With DFT (r2SCAN), we obtain for CuBe2GaS4 (I-42m, no. 121) a κ_ph,a (300 K, r2SCAN BTE) of 21.41 W/m·K, a κ_ph(300 K) parallel to b from the Peierls–Boltzmann equation at the r²SCAN level of 21.41 W/m·K, a κ_ph ∥ c (300 K, BTE, r2SCAN) of 17.47 W/m·K, a MFP below which phonons contribute 50% of κ_lat at 300 K (r²SCAN, BTE) of 178.7 nm, an isotopically pure average lattice thermal conductivity at 300 K (r2SCAN, BTE) of 20.55 W/m·K and a four-phonon scattering rate of heat-carrying phonons normalized to their total rate at 300 K (Boltzmann equation, r2SCAN functional) of 10.3 %.
Calculations on hexagonal CdTe with r2SCAN+rVV10 yield a κ_ph,a (300 K, r2SCAN BTE) of 3.75 W/m·K, a κ_ph(300 K) parallel to b from the Peierls–Boltzmann equation at the r²SCAN level of 3.75 W/m·K, a κ_ph ∥ c (300 K, BTE, r2SCAN) of 3.99 W/m·K, a MFP below which phonons contribute 50% of κ_lat at 300 K (r²SCAN, BTE) of 83.6 nm, an isotopically pure average lattice thermal conductivity at 300 K (r2SCAN, BTE) of 3.88 W/m·K and a four-phonon scattering rate of heat-carrying phonons normalized to their total rate at 300 K (Boltzmann equation, r2SCAN functional) of 36.7 %. When CdTe (F-43m) is measured, the thermal conductivity is 7.5 W/(m K) (300 K).